Calculated properties

Ca2Cu3As4 (Ibam, no. 72) was studied in r2SCAN, where its absorption cross section per unit volume of a small sphere in water from 400 to 700 nm equals 12 μm²/μm³ and its absorption cross section per unit volume of a small sphere in water from 700 to 1350 nm equals 7.8 μm²/μm³.

Within r²SCAN+rVV10, amorphous Al68Lu32 oxide (remark: a learned potential made the glass) is found to have an isochoric specific heat capacity from harmonic phonons at 500 K of 0.540 J/(g K) and an isochoric specific heat capacity from harmonic phonons at 600 K of 0.564 J/(g K).

Within r2SCAN, Ta7In (Cmmm) is found to have an E_form of -0.01 eV/atom.

Within r2SCAN, LiCo6P4 (P-6m2, no. 187) is found to have a net magnetization of 0.00 μB per atom.

Na3Ca2PaTe6 (C2/m) was studied in HSE06, where its theoretical bandgap equals 2.21 eV.

Within r2SCAN, LaAu2Zn2 (I4/mmm, no. 139) (+1.5% uniaxial strain along [001], other dimensions held) is found to have a softest optical mode frequency at q = 0 (negative if unstable) of 51.24 cm⁻¹.

a (021)-oriented MgTe2O5 surface (Pbcn, no. 60) was studied in r2SCAN, where its surface energy equals 0.50 J m⁻².

Within r2SCAN, BaPt2Zn (R-3m, no. 166) is found to have a (ρλ)_max (worst transport axis) of 41.6 ×10⁻¹⁶ Ω m².

PuBr3-type AmBr3 was studied in r²SCAN+rVV10, where its NN Am–Br separation equals 2.88 angstrom.

BaRh2Sn2 (I4/mmm) was studied in r2SCAN, where its (ρλ)_max (worst transport axis) equals 27.8 ×10⁻¹⁶ Ω m².

a (10-10)-oriented Cu3Al surface (P63/mmc, no. 194) (8.9 Å film) was studied in vdW-DF-C09, where its density of states N(E) averaged over approximately E_F ± 0.2 eV equals 0.299 states/eV per atom.

SrCuAsF7 (P-1) was studied in r2SCAN (remark: the magnetic order is undecided), where its net magnetization equals 0.10 μB per atom.

Cu3V4WO16 (P-1, no. 2) was studied in r²SCANh, where its theoretical lowest direct bandgap equals 2.06 eV, its theoretical density equals 5.67 g cm⁻³ and its formation energy with respect to competing phases equals 37 meV/atom.

Within r²SCAN+U+rVV10 shifted to the HSE06 gap, CrF5 (C2/c, no. 15) is found to have a theoretical excess of the optical onset over the energy gap of 0.06 eV, a direct absorption onset at α = 10 μm⁻¹ of 4.15 eV, an optical absorption coefficient for vertical transitions at a wavelength of 589 nm of 0.00 per μm and an ideal PCE at 0.5 μm absorber thickness (direct transitions only) of 9.9 %.

Within BEEF-vdW, BaCaAg2As2 (P-3m1, no. 164) (+2% biaxial strain in the (11-20) plane) is found to have an elastic strain energy of 4.908 meV/atom and an avg. in-plane stress (+ = tension) of 1.503 GPa.

As measured, CuO (C2/c) has a volume of 10.13 Å³/atom (diffraction). CuO (P42/m, no. 84) was studied in r²SCAN+U, where its atomic volume equals 10.0 Å³ per atom.

Within r²SCAN+rVV10, KEuBr3 (Cmcm, no. 63) is found to have a NN Eu–Br separation of 2.97 angstrom and a NN K–Br separation of 3.23 angstrom.

Fe2CoPt (P-6m2, no. 187) was studied in r2SCAN, where its E_form equals -0.06 eV/atom.

Within r²SCAN+rVV10, C16H14FeN5O3S (P-1, no. 2) is found to have a formation energy relative to the convex hull of 296 meV/atom, an E_coh of 5.01 eV/atom and a theoretical density of 1.65 g cm⁻³.

Within Stillinger-Weber (force field), HgZnSe2 (Cm, no. 8) (+1.5% uniaxial strain along [11-20], other dimensions held) is found to have an elastic strain energy of 1.787 meV/atom and a uniaxial stress (+ tensile, − compressive) of 1.536 GPa.

Sc2BeC2 (I4/mmm) was studied in r2SCAN, where its atomic volume equals 12.7 Å³ per atom.

Within r2SCAN, SrCa2CuF8 (P-1, no. 2) is found to have a bulk elastic modulus of 60 GPa.

Within r²SCAN+rVV10, Y5Sb4Se (Immm, no. 71) is found to have a Re(ε) at 633 nm of 10 and an Im(ε) at 633 nm of 9.9.

Within r²SCAN+rVV10, Sn0.15Ge0.2As0.3Te0.35 glass (remark: a learned potential made the glass; its conductivities tend to be high) is found to have a minimum thermal conductivity κ_min at room temperature from the Cahill model of 0.31 W m-1 K-1, a high-temperature amorphous limit of thermal conductivity (Cahill–Pohl) of 0.32 W m-1 K-1, a longitudinal sound velocity v_l of 2.62 km s⁻¹ and a shear wave velocity of 1.44 km s⁻¹.